Calculations on FeCrVTi (P4mm, no. 99) with r2SCAN+SOC yield an orbital moments (spins along c, V) of -0.019 μB and an orbital moments (spins along a, V) of -0.020 μB.

With r2SCAN+rVV10 with HSE06 band edges, we obtain for the Sb_Sn defect in chalcopyrite zinc tin antimonide (defect formation energy minimized over growth conditions) a formation energy with Fermi level at valence band top (charge +1) of 0.42 eV and a formation energy with Fermi level at valence band top (charge 0) of 0.81 eV.

In the lab, YBi (NaCl type, Fm-3m) shows a formation enthalpy of -44 kcal/mol, or -0.954 eV/atom. With DFT-LDA, we obtain for yttrium bismuthide (YBi) (Pm-3m, no. 221) an energy of formation of -0.7 eV per atom.

With DFT (r2SCAN), we obtain for Sc3ZrAl8 (R3m) a nearest neighbours (Al–Al) of 2.65 Å, a nearest neighbours (Sc–Al) of 3.11 Å and a nearest neighbours (Zr–Al) of 3.11 Å.

When SrO (Fm-3m) is measured, the volume is 17.19 Å³/atom (298 K, diffraction). Calculations on SrO (P21/c) with DFT (r2SCAN) yield a volume of 18 Å³ per atom.

With DFT (r2SCAN), we obtain for Nb2Co3Pt2 (C2/m) an electrons per atom (filled shells, Nb 4d) of 4.3, a band centre from the Fermi level (filled shells, Nb 4d) of -3.10 eV, an electrons per atom (filled shells, Co 3d) of 7.8, a band centre from the Fermi level (filled shells, Co 3d) of -2.20 eV, an electrons per atom (filled shells, Pt 5d) of 8.9 and a band centre from the Fermi level (filled shells, Pt 5d) of -4.05 eV.

With DFT (r2SCAN), we obtain for olivine-type TmNaGeO4 a percent change of axes for 1 percent of volume (a) of 0.29, a percent change of axes for 1 percent of volume (b) of 0.40 and a percent change of axes for 1 percent of volume (c) of 0.32.

With r2SCAN+rVV10, we obtain for PtPdBr6 (P-31m, no. 162) an electrons per atom (filled shells, Pd 4d) of 8.8, a band centre from the valence band top (filled shells, Pd 4d) of -2.50 eV, an electrons per atom (filled shells, Pt 5d) of 8.3, a band centre from the valence band top (filled shells, Pt 5d) of -4.21 eV, an electrons per atom (filled shells, Br 4p) of 5.2 and a band centre from the valence band top (filled shells, Br 4p) of -2.69 eV.

With TASK, we obtain for Cd3S2Se (Cc) a median energy of the optical transitions of 7.112 eV.

With DFT (r2SCAN), we obtain for SnTi3O8 (P2, no. 3) a bulk modulus of 183 GPa.

Calculations on Ba3Al2P4 (Pnma) with r2SCAN+rVV10 yield a distance to the next valence band of 0.00 eV.

Calculations on ordered Na0.5Li1.5Si3 (Pnma, no. 62) with DFT (r2SCAN) yield a mean on site force constant (Na) of 30 N/m, a mean on site force constant (Li) of 37 N/m and a mean on site force constant (Si) of 160 N/m.